Reported measurements

formula & method & unit-cell volume [Å³] \\
\hline
LiNbO3 (R3c, hexagonal axes, 30 atoms per cell, 298 K, stoichiometric composition, X-ray diffraction) & experiment & 318 \\
H2PbCSO3F (C2/c, 72 atoms per cell, 100 K, diffraction) & experiment & 863 \\
Yb2SeO2 (P-3m1, Z = 1, diffraction) & experiment & 82 \\
CeRhC2 (P43, Z = 4, diffraction) & experiment & 235 \\
Mn3O4 (tetragonal, I41/amd, Z = 4) & experiment & 311 \\
AuCl3 (P21/c, 16 atoms per cell, diffraction) & experiment & 429 \\
UPS (P4/nmm, 6 atoms per cell, diffraction) & experiment & 116 \\
P2H10S4N2O (Pbam, 76 atoms per cell, diffraction) & experiment & 1010 \\
H10C5N2O2 (P212121, 76 atoms per cell, 100 K, diffraction) & experiment & 584 \\
ThB6 (cubic, Pm-3m, 7 atoms per cell) & experiment & 70 \\
Pu3Si2 (P4/mbm, 10 atoms per cell, X-ray diffraction) & experiment & 227 \\
HoTc2 (MgZn2 type (C14), P63/mmc, 12 atoms per cell) & experiment & 219 \\
ScBr3 (FeCl3 type, R-3, hexagonal axes, Z = 6) & experiment & 717 \\
Ho2CuB8O16 (Pbam, 54 atoms per cell, diffraction) & experiment & 530 \\
O (β, rhombohedral, R-3m, 6 atoms per cell, 28 K, hexagonal axes) & experiment & 107 \\
Al2S3 (hexagonal, P61, Z = 6) & experiment & 636 \\
K2Ti(IO3)6 (R-3, hexagonal axes, 81 atoms per cell, X-ray diffraction) & experiment & 1250 \\
K2LiAlF6 (12L elpasolite, Cs2NaCrF6 type, R-3m, hexagonal axes, 60 atoms per cell, high-temperature form) & experiment & 750 \\
PbZrO3 (Pbam, Z = 8, powder, 10 K, neutron diffraction) & experiment & 568 \\
V2CoO4 (Fd-3m, Z = 8, 300 K, X-ray powder diffraction) & experiment & 594 \\
SnSO4 (Pnma, 24 atoms per cell, diffraction) & experiment & 333 \\
H3C4S2BrO3 (Pccn, Z = 8, 298 K, diffraction) & experiment & 1530 \\
Tl2SiF6 (cubic, Fm-3m, Z = 4) & experiment & 629 \\
CsSnI3 (tetragonal perovskite, P4/mbm, Z = 2, 350 K) & experiment & 470 \\